Crystal	Symmetry	Case	Theory	Remark	Result	measured
LaCuGeF	P4/nmm	-	r2SCAN	-	modulus of elasticity in shear 49.1 GPa; tensile modulus 126 GPa; transverse contraction ratio 0.28; D_calc 6.91 g/cm³; B 97.0 GPa; universal anisotropy index A^U 0.46	-
ZnAlBO4	I-4	-	r2SCAN	without LO-TO splitting	maximum zone-center phonon frequency (no LO-TO splitting) 936 cm^-1	-
Zr3Cr2Ga6	Pmmn	-	r2SCAN	-	g(EF) 0.51 per eV per atom	-
BaAu4Al8Si	P4mm	-	r2SCAN	-	mean atoms-in-molecules (AIM) basin volume for Ba 24.2 Å³; mean atoms-in-molecules (AIM) basin volume for Au 37.2 Å³; mean atoms-in-molecules (AIM) basin volume for Al 8.5 Å³; mean atoms-in-molecules (AIM) basin volume for Si 29.3 Å³	-
Pd2ZrTe3	P2_1/m	-	r2SCAN+rVV10	-	avg. Bader charge (Pd) -0.38 e; avg. Bader charge (Zr) 1.70 e; avg. Bader charge (Te) -0.32 e	-
anatase titanium dioxide	I4_1/amd	Ti-site Al complexed with O-site N	r2SCAN	-	E_rel (lowest found at r = 3.87 Å, q = -2, zero at the nearest pair) -0.31 eV; E_rel (lowest found at r = 4.24 Å, q = -2, zero at the nearest pair) -0.31 eV; E_rel (lowest found at r = 4.27 Å, q = -2, zero at the nearest pair) -0.30 eV	-
Rb2RhS2	Immm	-	r2SCAN+rVV10	-	calculated smallest direct band-gap energy Eg,dir 0.30 eV	-
LaNiSn2	Cmcm	-	r2SCAN	-	αa (300 K) 13.4 10⁻⁶/K; b-axis CTE at 300 K 12.1 10⁻⁶/K; linear thermal expansion coefficient along the c axis at 300 K 10.3 10⁻⁶/K	-
Ag2HgGeSeS3	Cm	-	r2SCAN	-	me* (DOS) 0.11 m0; 300 K effective density of conduction-band states NC 8.6e+17 cm⁻³; energy difference between the first and second conduction bands 2.33 eV; hole eff. mass 0.97 m0; mdh* 2.3 m0; effective density of states in the valence band at 300 K 8.6e+19 cm⁻³	-
RhAu4Zn5	P4/mmm	-	r2SCAN	-	absorptive part of the interband relative permittivity at 3 eV 7.7; absorptive part of the interband relative permittivity at 5 eV 5.0	-
Al4B6O15	R3	-	a learned potential, quasi-harmonic to first order, on a structure that the potential relaxed and DFT didn't	-	average linear thermal expansion coefficient at 300 K (machine-learning potential) 3.8 10⁻⁶/K; linear thermal expansivity α averaged over 300–1000 K with a machine-learned force field 5.5 10⁻⁶/K; mean Grüneisen constant at 300 K using a machine-learned force field 0.51; thermal pressure coefficient αK_T at 300 K (MLIP) 1.17 MPa/K; axial thermal expansivity along a at T = 300 K using a machine-learned force field 5.6 10⁻⁶/K; linear thermal expansivity parallel to b at T = 300 K (machine-learned force field) 5.6 10⁻⁶/K	-
AlAs(110) [F-43m]/Ge(110) [Fd-3m] heterostructure	-	-	HSE06	this method missed its lab check	ΔEc (AlAs relative to Ge) 0.08 eV	the interface of Ge with AlAs: conduction band offset = 0.55 eV (AlAs's edge is the higher, 300 K)
Mg3Rh2Ag3	P-62m	-	r2SCAN	-	EFG Vzz (Ag) 6.13 ×10²¹ V/m²; asymmetry parameter η of the Ag EFG tensor 0.31	-
SrHfSi2O7	C2	-	r2SCAN	signs depend on the cell's orientation	piezoelectric modulus e14 0.43 C m⁻²; piezoelectric modulus e16 0.54 C m⁻²; piezoelectric modulus e21 0.01 C m⁻²; piezoelectric modulus e22 -0.22 C m⁻²; piezoelectric modulus e23 -0.29 C m⁻²; piezoelectric modulus e25 0.03 C m⁻²	-
TiPdNi4	F-43m	neutral Ni vacancy, 24-atom cell	PBEsol	-	N(E) within ~0.4 eV of EF 1.206 states/eV per atom; spin polarization near the Fermi level -9.31 %; net spin magnetisation per cell 1.835 μ_B; largest on-site spin moment 0.182 μ_B	-
Cs2ScGaTe4	Fddd	-	r2SCAN+rVV10	-	dNN(Ga–Te) 2.64 Å; dNN(Sc–Te) 2.76 Å; dNN(Cs–Te) 3.90 Å	-
a-SiBaAlOxNy (Si:Ba:Al = 57:33:10, O:N = 84:16)	-	-	r2SCAN+rVV10	a learned potential made the glass	harmonic vibrational heat capacity per unit mass at 100 K 0.207 J/(g K); harmonic vibrational heat capacity per unit mass at 150 K 0.296 J/(g K); harmonic vibrational heat capacity per unit mass at 200 K 0.367 J/(g K); harmonic vibrational heat capacity per unit mass at 250 K 0.426 J/(g K); harmonic vibrational heat capacity per unit mass at 300 K 0.474 J/(g K); harmonic vibrational heat capacity per unit mass at 400 K 0.545 J/(g K)	-
RbErSnTe3	P21/m	-	r2SCAN+rVV10 shifted to the HSE06 gap	-	n (E ∥ b, λ = 589 nm) 3.44; principal index of refraction at λ = 589 nm with vibration direction 15° from c 2.93; n (λ = 589 nm, E at 34° to a) 3.19	-
Y2RhGa6	P-3m1	-	r2SCAN	-	real part of the dielectric constant at a wavelength of 633 nm -2.9; absorptive part ε2 of the complex permittivity for 633 nm light 21	-
KGaAsH	P3m1	-	r2SCAN	-	occupied As 4s band centre relative to the VBM -9.94 eV; number of electrons in occupied 4p states per As atom 3.9; occupied As 4p band centre relative to the VBM -1.73 eV; number of electrons in occupied 1s states per H atom 1.2; occupied H 1s band centre relative to the VBM -4.00 eV	-
MoTeSe	P6_3mc	-	r2SCAN with spin–orbit coupling	-	hole-band spin splitting 0.00 meV; coefficient α of the SOC-induced valence-band spin splitting 0.05 eV Å; CB spin splitting 12 meV	-
CsCoCl3 (cesium cobalt trichloride)	P6_3/mmc	300 K	r2SCAN+U+rVV10	-	κ_lat (a axis) 0.95 W/m·K; lattice contribution to the b-axis thermal conductivity 0.95 W/m·K; κL,c 3.0 W/m·K	-
TlHg3Cd3GeSb3Se12	R3	-	r2SCAN+rVV10	-	net magnetic moment μ 0.00 μ_B/atom	-
Sr6NiRh	C2/m	-	r2SCAN+rVV10	-	modulus of elasticity in shear 11.2 GPa; tensile modulus 27.7 GPa; transverse contraction ratio 0.23; D_calc 3.51 g/cm³; B 17.0 GPa; universal anisotropy index A^U 0.25	-
TiNbGe2As2	P4mm	-	r2SCAN	-	enthalpy of formation -0.56 eV per atom	-
rutile tin dioxide	-	vacant O site complexed with a vacant Sn site	r2SCAN	v_O–v_Sn can rearrange into a lower defect; v_Sn can rearrange into a lower defect	binding energy (positive means attraction) for (Va_O–Va_Sn) (q = -1) from Va_O (q = +2) + Va_Sn (q = -3) 4.21 eV; binding energy (positive means attraction) for (Va_O–Va_Sn) (q = -2) from Va_O (q = +1) + Va_Sn (q = -3) 4.54 eV	-
Hf4Ti2Al3C3	C2/c	-	r2SCAN	-	electronic density of states N(EF) with SO coupling 0.31 per eV per atom; E_coh (SOC) 6.35 eV per atom	-
sylvanite AgAuTe4	-	-	r2SCAN+rVV10, Reuss's bound at 300 K	-	bulk modulus K 32 GPa	bulk modulus = 41.1 GPa (low-pressure monoclinic P2/c, single crystal, 300 K, high-pressure XRD)
Bi2SnTe4	R-3m	-	r2SCAN+rVV10	-	D_calc 7.29 g/cm³; energy above the lowest-energy combination of other phases 0 meV per atom; E_coh per atom 2.93 eV per atom	density = 7.49 g/cm³ (trigonal, calculated from lattice parameters)
ScRh4In3	R-3m	+4.5% shear, axes [1-100] and [0001]	PBEsol+DMFT	-	maximum dynamically screened moment of a d shell in the paramagnetic state 0.084 μ_B; instantaneous d-shell moment (maximum over sites) 1.153 μ_B; quasiparticle mass enhancement factor m*/mb 1.112	-
RbTl2TaSe4	I-42m	-	r2SCAN+rVV10	-	EFG Vzz (Rb) -4.67 ×10²¹ V/m²; asymmetry parameter η of the Rb EFG tensor 0.00; magnitude of the Rb quadrupole coupling constant 15.1 MHz; highest zero-field quadrupole resonance frequency of the Rb nuclei 7.53 MHz; EFG Vzz (Tl) -13.6 ×10²¹ V/m²; asymmetry parameter η of the Tl EFG tensor 0.18	-
CuAl2 (copper dialuminide)	I4_1/amd	-	r2SCAN	-	g(EF) 0.30 per eV per atom	-